Calculated properties

- Al2AsSb (space group P-4m2): GGA-PBEsol (remark: doubtful) direction-averaged optical dielectric constant 11.30, mean phonon thermal conductivity κph at a temperature of 300 K 36.03 W/m·K, phonon thermal conductivity κph in the plane normal to c at 300 K 38.07 W/m·K, phonon thermal conductivity along the c-axis at 300 K 31.95 W/m·K, directionally averaged lattice thermal conductivity at 300 K without isotope scattering 36.65 W/m·K, direction-averaged n(0) 3.362
- Pb2MgS3 (lead magnesium sulfide) (space group P-3m1): GGA-PBEsol (remark: doubtful) direction-averaged optical dielectric constant 11.38, direction-averaged n(0) 3.373
- Li4I3Br (space group Pm-3m): GGA-PBEsol direction-averaged optical dielectric constant 4.139, direction-averaged n(0) 2.035, birefringence n∥ − n⊥ relative to the optic axis 0.000
- BN (boron nitride) (space group F-43m): GGA-PBEsol direction-averaged optical dielectric constant 4.565, direction-averaged n(0) 2.137, birefringence n∥ − n⊥ relative to the optic axis 0.000; vs observed: electronic permittivity 4.46 (zincblende, 300 K), refractive index 2.117 (zincblende, nominally at 540-590 nm); BN (hexagonal layered (hBN), P63/mmc): size of the birefringence 0.9 (single crystal, at 250 nm, optically negative, imaging spectroscopic ellipsometry)
- BeCdZnTe3 (beryllium cadmium zinc telluride) (space group P3m1): GGA-PBEsol (remark: doubtful) direction-averaged optical dielectric constant 8.556, mean phonon thermal conductivity κph at a temperature of 300 K 5.880 W/m·K, phonon thermal conductivity κph in the plane normal to c at 300 K 6.689 W/m·K, phonon thermal conductivity along the c-axis at 300 K 4.263 W/m·K, directionally averaged lattice thermal conductivity at 300 K without isotope scattering 6.075 W/m·K, direction-averaged n(0) 2.925
- AlAs (aluminum arsenide): GGA-PBEsol direction-averaged optical dielectric constant 9.597, direction-averaged n(0) 3.098, birefringence n∥ − n⊥ relative to the optic axis 0.000; vs observed: electronic permittivity 8.16 (300 K), refractive index 3.11 (at 633 nm)
- HfO2 (hafnia) (space group P4_2/nmc): GGA-PBE direction-averaged optical dielectric constant 5.024, direction-averaged n(0) 2.241, birefringence n∥ − n⊥ relative to the optic axis -0.119; vs observed: HfO2 (phase not stated): electronic permittivity 4 (from refractive index squared), refractive index 1.95 (infrared)
- GaB2N2P (space group I-4m2): GGA-PBEsol (remark: doubtful) direction-averaged optical dielectric constant 7.635, direction-averaged n(0) 2.763
- Ga2BP3 (space group P3m1): GGA-PBEsol (remark: doubtful) direction-averaged optical dielectric constant 10.75, mean phonon thermal conductivity κph at a temperature of 300 K 31.01 W/m·K, phonon thermal conductivity κph in the plane normal to c at 300 K 31.51 W/m·K, phonon thermal conductivity along the c-axis at 300 K 30.02 W/m·K, directionally averaged lattice thermal conductivity at 300 K without isotope scattering 32.59 W/m·K, direction-averaged n(0) 3.278
- Ga2AlPAs2 (space group I-4m2): GGA-PBEsol (remark: doubtful) direction-averaged optical dielectric constant 11.37, direction-averaged n(0) 3.372
- ScInN2 (space group P4/mmm): GGA-PBEsol (remark: doubtful) direction-averaged optical dielectric constant 10.83, direction-averaged n(0) 3.291
- MgZnSe2 (magnesium zinc selenide) (space group R-3m): GGA-PBE (remark: doubtful) direction-averaged optical dielectric constant 9.111, direction-averaged n(0) 3.018
- Cs3KF4 (cesium potassium fluoride) (space group Pm-3m): GGA-PBEsol direction-averaged optical dielectric constant 2.323, direction-averaged n(0) 1.524, birefringence n∥ − n⊥ relative to the optic axis 0.000
- B1 calcium sulfide, at p = 2 GPa: GGA-PBEsol direction-averaged optical dielectric constant 5.295, direction-averaged n(0) 2.301, birefringence n∥ − n⊥ relative to the optic axis 0.000
- Al4AsP3 (space group P-43m): GGA-PBEsol (remark: doubtful) direction-averaged optical dielectric constant 8.605, mean phonon thermal conductivity κph at a temperature of 300 K 45.60 W/m·K, directionally averaged lattice thermal conductivity at 300 K without isotope scattering 45.60 W/m·K, direction-averaged n(0) 2.933
- Al2InN3 (aluminum indium nitride) (space group P-3m1): GGA-PBE direction-averaged optical dielectric constant 6.565, direction-averaged n(0) 2.562, birefringence n∥ − n⊥ relative to the optic axis 0.099
- InGaBN3 (space group Imm2): GGA-PBEsol (remark: doubtful) direction-averaged optical dielectric constant 7.083, direction-averaged n(0) 2.661
- TiSiO4 (titanium orthosilicate) (space group P-42_1m): GGA-PBE direction-averaged optical dielectric constant 5.890
- altaite (lead telluride), +0.5% (001) biaxial strain: GGA-PBEsol (remark: doubtful) direction-averaged optical dielectric constant 29.82, direction-averaged n(0) 5.460; vs observed: PbTe (NaCl type, Fm-3m): electronic permittivity 34.3 (8e+18 carriers per cm³, 300 K, p-type, Drude fit, infrared reflectivity); unstrained PbTe (Fm-3m): refractive index 5.63 (high-frequency optical limit)
- CaPb3Te4 (calcium lead telluride) (space group Pm-3m): GGA-PBEsol (remark: doubtful) direction-averaged optical dielectric constant 22.90, direction-averaged n(0) 4.785
- ZnInGaSe4 (space group I-4): GGA-PBEsol (remark: doubtful) direction-averaged optical dielectric constant 8.298, direction-averaged n(0) 2.881
- In2AlPAs2 (space group I-4m2): GGA-PBEsol (remark: doubtful) direction-averaged optical dielectric constant 12.69, mean phonon thermal conductivity κph at a temperature of 300 K 19.92 W/m·K, phonon thermal conductivity κph in the plane normal to c at 300 K 22.55 W/m·K, phonon thermal conductivity along the c-axis at 300 K 14.68 W/m·K, directionally averaged lattice thermal conductivity at 300 K without isotope scattering 19.98 W/m·K, direction-averaged n(0) 3.562
- Al3GaAs4 (aluminum gallium arsenide) (space group P-43m), (111) in-plane biaxial strain of -2.25%, no out-of-plane cell relaxation: GGA-PBEsol (remark: doubtful) direction-averaged optical dielectric constant 10.21
- GaAl2P2Sb (space group Cm): GGA-PBEsol (remark: doubtful) direction-averaged optical dielectric constant 10.91, mean phonon thermal conductivity κph at a temperature of 300 K 19.50 W/m·K, directionally averaged lattice thermal conductivity at 300 K without isotope scattering 19.82 W/m·K, direction-averaged n(0) 3.304